GdTlS₂ in R3̄m, neutral Cu interstitial (Cuᵢ), 28-site supercell, all Δμ = 0 relative to the elemental phases; r2SCAN; defect formation enthalpy ΔHf 1.8 eV
FeNi₄ in C2/m; PBEsol; computed bandgap 0.0 eV
FeB₂ (iron diboride) in P6/mmm; r2SCAN; average volume per atom 7 Å^3/atom; vs observed: volume 8.12 Å³/atom (diffraction)
ZnIr2S4 in Fd-3m, holes; HSE06+SOC; S at carrier concentration 1e+18 cm⁻³ and T = 300 K 750 μV K⁻¹; S at carrier concentration 1e+19 cm⁻³ and T = 300 K 552 μV K⁻¹; S at carrier concentration 1e+20 cm⁻³ and T = 300 K 354 μV K⁻¹; S at carrier concentration 1e+21 cm⁻³ and T = 300 K 159 μV K⁻¹
Cd₂TeSe in I4̄2d; r2SCAN+rVV10; pressure dependence ∂νi/∂P of the highest-frequency vibration 7.4 cm-1/GPa; mode Grüneisen parameter of the highest-frequency phonon 1.92; minimum mode Grüneisen parameter for frequencies at or above 50 cm-1 -1.3; bulk modulus (K) 48 GPa
Ba(BF4)(PF6) in P-62m, electrons; r2SCAN+SOC; S at carrier concentration 1e+18 cm⁻³ and T = 300 K -436 μV K⁻¹; S at carrier concentration 1e+19 cm⁻³ and T = 300 K -242 μV K⁻¹; S at carrier concentration 1e+20 cm⁻³ and T = 300 K -85 μV K⁻¹
ZrNi₅Si₂ in Immm; r2SCAN; N(EF) 0.63 per eV per atom
TiWAl in P63/mmc; PET-MAD-S 1.6 (machine-learned potential); single-crystal elastic constant C44 58.87 GPa; Poisson's ratio (Hill) 0.265; vL (polycrystal) 5.568 km/s; transverse elastic wave velocity in the polycrystal 3.147 km/s; elastic Debye temperature θD 417.4 K
Co₂NiAl₄ in R3̄m; r2SCAN; bulk modulus B 159 GPa
La₃MnGaSe₇ in P6₃, evaluated at temperature T = 300 K; r2SCAN+rVV10; cubic anharmonic force as a percentage of the harmonic force at classical thermal displacements 19; percentage share of four-phonon interactions in the scattering of heat-conducting phonons 7; tunnelling contribution as a percentage of thermal conductivity 17
LiSi₂N₃ in Cmc2₁, antisite Si on the N sublattice (Si_N), Wyckoff site 4a, x = 0, y = 0.23, z = 0.57; r2SCAN with HSE06 band edges (remark: further charges may be stable); emission FWHM at 300 K for hole capture in charge state -1 0.57 eV
Be₈CoIrAl₂ in P4̄m2, m/n superlattice, m = 1, n = 1; PBEsol; average volume per atom 9 Å^3/atom
CsK₂VF₆ in P2₁/c; r2SCAN+U; energy offset ΔE to the next same-spin valence band 0.00 eV
Al0.875Ga0.125N/AlN on Al0.375Ga0.625N(0001); HSE06+SOC (remark: this method failed a lab check: barrier for holes); valence band offset ΔEv (positive if lower in AlN) 0.033 eV
TaWS₂Se₂ in P3m1, (0001) biaxial strain, ε = +2%; r2SCAN+D3(BJ); average volume per atom 21 Å^3/atom
La4Mg3Ir2 in P2/m; r2SCAN (remark: metallic, and in good metals electrons carry most of the heat); bulk-to-shear modulus ratio 2.04; speed of sound (longitudinal) 3.24 km/s; transverse wave speed cT 1.77 km/s; mean sound velocity vm 1.97 km/s; T_Debye 193 K; minimum lattice thermal conductivity 0.41 W/m-K
antiperovskite Ni₃InN; r2SCAN; elastic constant C11 320 GPa; elastic constant C12 144 GPa; elastic constant C44 63.4 GPa
Tl₃Er₃PaS₈ in R3̄m; r2SCAN+rVV10; CBM effective mass 2.00 m₀
YScSeS in R3m; r2SCAN; mean atoms-in-molecules (AIM) basin volume for Y 15.1 Å^3; mean atoms-in-molecules (AIM) basin volume for Sc 12.5 Å^3; mean atoms-in-molecules (AIM) basin volume for Se 30.0 Å^3; mean atoms-in-molecules (AIM) basin volume for S 26.1 Å^3
MgCrTeO6 in P-31c; r2SCAN; average volume per atom 10 Å^3/atom
Fe₂Ni₃ in C2/m; r2SCAN+SOC; spin magnetization μ₀M 1.68 T; vs observed: Fe0.4Ni0.6 (alloy, Fm-3m): saturation moment per atom 1.5 μB (magnetisation)
Sm2Ir3Ge5 in Ibam; r2SCAN (remark: 4f levels left out); computed bandgap 0.0 eV
SrBi2F8 in C2/m; r2SCAN (remark: has imaginary modes); phonon ω_min (imaginary modes negative) -64 cm⁻¹; maximum phonon frequency 467 cm⁻¹; highest Γ-point LO phonon wavenumber 444 cm⁻¹
GaGeS in R3̄m, negative charge carriers (e⁻); r2SCAN+SOC (remark: The undoped crystal's own electrons and holes change the coefficient by 10 μV/K or more up to 10¹⁸ per cm³ at 600 K and up to 10¹⁹ at 900 K, and the second set's often at heavier doping and lower temperature too. Those values hang on the gap, and on giving electrons and holes the same relaxation time. r2SCAN usually makes a gap too narrow. HSE06 gives these bands a gap of 0.67 eV); S at carrier concentration 1e+18 cm⁻³ and T = 300 K -265 μV K⁻¹; S at carrier concentration 1e+19 cm⁻³ and T = 300 K -104 μV K⁻¹; S at carrier concentration 1e+20 cm⁻³ and T = 300 K -34 μV K⁻¹